compound & symmetry & case & theory & remark & result & experiment \\
\hline
AlIn$_{2}$N$_{3}$ & #119 & +3.6% uniaxial strain along [001], other dimensions held & HSE06@PBE & - & theoretical band gap 1.3 eV & - \\
NNb & #109 & - & DFT (PBE) & doubtful & static dielectric constant 27 & - \\
F$_{3}$HgRb & #140 & - & r2SCAN, of the electrons alone, at long wavelengths & - & refractive index 1.666; birefringence 0.018 & - \\
Li$_{5}$PbSn & #160 & - & r2SCAN meta-GGA & - & shear modulus 23 GPa; Young's modulus 55 GPa & - \\
Gd$_{3}$Ni$_{2}$ & #148 & - & r2SCAN meta-GGA & - & volume 23 Å³/atom & Gd3Ni2 (C2/m): volume 23.18 Å³/atom (293 K, diffraction) \\
half-Heusler PdSnTi & - & - & DFT (PBEsol) & - & volume 19 Å³/atom & - \\
B$_{6}$Be & #12 & - & DFT (PBE) & - & shear modulus 156 GPa; Young's modulus 376 GPa & - \\
ordered Hf$_{0.5}$Zr$_{0.5}$Se$_{0.5}$S$_{1.5}$ & - & ultrathin sheet & DFT (PBEsol) & - & formation energy -1.5 eV/atom & - \\
wurtzite GaN & - & -2.25% biaxial strain in the (0001) plane & DFT (PBEsol) & doubtful & mean in-plane stress, positive in tension -10.36 GPa & - \\
O$_{3}$PbTe & #14 & - & HSE06 hybrid DFT & - & theoretical least direct gap 3.35 eV & - \\
cubic BN & - & -3% biaxial strain in the (110) plane, other dimensions held & GW (G0W0@PBE) & - & theoretical band gap 5.8 eV & unstrained BN (cubic, F-43m): band gap 6.4 eV \\
ordered Ga$_{0.5}$Al$_{0.5}$Sb & #115 & +0.75% biaxial strain in the (001) plane & DFT-LDA & - & theoretical smallest direct gap 0.289 eV & - \\
ordered RbO$_{3}$I$_{0.5}$Br$_{0.5}$ & #160 & - & DFT-LDA & - & static dielectric constant 8 & - \\
AuBiK$_{2}$ & #63 & - & HSE06 hybrid DFT & - & theoretical band gap 1.4 eV & - \\
MoN$_{2}$Ta & #187 & - & DFT (PBEsol) & - & elastic constant C13 218.7 GPa; elastic constant C33 770.1 GPa; elastic constant C44 160.3 GPa; Drude plasma energy (mean over directions) 5.421 eV; Drude plasma energy (in the basal plane) 5.266 eV; Drude plasma energy (along c) 5.718 eV & - \\
KBePO4 & Pna21 & - & r2SCAN+rVV10 & - & density 2.76 g/cm³; energy above competing phases -89 meV/atom; cohesive energy 5.56 eV/atom & - \\